Within DFT (r2SCAN), rhombohedral NiCr2SnO6 in R3 (remark: doubtful) is found to have a hole effective mass (harmonic mean over directions) of 4.247 m0.

hexagonal RbCr3Se3 in P63/m was studied in DFT (r2SCAN), where its energy above the ground-state hull equals 0.0 meV/atom, its atomisation energy per atom equals 3.54 eV per atom and its theoretical density equals 4.66 g/cm^3.

Within r2SCAN+rVV10, a (10-10)-oriented ZrNiAl-type LaPtSn surface is found to have a workfunction of 2.8 eV.

orthorhombic ZrCr2 in Cmcm was studied in DFT (r2SCAN), where its 450 nm reflectance equals 52 %, its 550 nm reflectance equals 58 %, its 633 nm reflectance equals 55 % and its 650 nm reflectance equals 55 %.

Within DFT (r2SCAN), hexagonal CoRu3 in P63/mmc (remark: metallic, and in good metals electrons carry most of the heat) is found to have a bulk modulus divided by modulus of rigidity of 1.86, a longitudinal wave velocity of 6.49 km s⁻¹, a transverse acoustic velocity of 3.63 km s⁻¹, a Debye-averaged speed of sound of 4.04 km s⁻¹, a θD of 515 K and a κph,min of 1.4 W m-1 K-1.

tetragonal Mg2RhAu4 in I4/mmm was studied in DFT (PBEsol), where its density of electronic states g(E) within roughly 0.2 eV on either side of the Fermi level equals 0.343 states/eV per atom, its Hill-averaged shear modulus GH equals 54.34 GPa, its E_Hill equals 142.5 GPa, its elastic constant C11 equals 245.4 GPa, its elastic constant C12 equals 66.53 GPa and its elastic constant C13 equals 93.10 GPa.

a-Hf0.77Ti0.23O2 was studied in r2SCAN+rVV10 (remark: a learned potential made the glass; this method failed its lab check; its conductivities tend to be low), where its Allen–Feldman thermal conductivity κAF at 300 K equals 0.874 W m-1 K-1 and its thermal diffusivity a (T = 300 K) equals 0.335 mm²/s.

trigonal PbRuTeO6 in P312 was studied in SOGGA, where its net magnetization equals 0.2 μ_B/atom.

Within hybrid DFT (HSE06), tetragonal PbCo2F8 in I-42m is found to have a maximum magnitude of the atomic-sphere moment μ(Co) of 3.16 μB and a maximum magnitude of the atomic-sphere moment μ(F) of 0.14 μB.

orthorhombic Mg2VGa3 in Cmcm was studied in DFT (r2SCAN), where its electric field gradient Vzz at Mg equals 0.97 ×10²¹ V/m², its Mg quadrupolar asymmetry parameter ηQ equals 0.18, its absolute value of the nuclear quadrupole coupling constant of magnesium equals 4.66 MHz, its Mg NQR frequency ν_NQR (highest line) equals 1.39 MHz, its electric field gradient Vzz at V equals -0.90 ×10²¹ V/m² and its V quadrupolar asymmetry parameter ηQ equals 0.43.

Within DFT (r2SCAN), beta-Ta2N is found to have a formation energy per atom of -1.0 eV per atom. Measurements on Ta2N (P-31m) find a formation enthalpy of -270.7 kJ/mol (298.15 K, combustion bomb calorimetry).

a (01-1)-oriented triclinic FeNbF6 surface in P-1 (terminated by F over 2 F, from the bulk band edges) was studied in hybrid DFT (HSE06), where its CBM depth below vacuum equals 4.1 eV.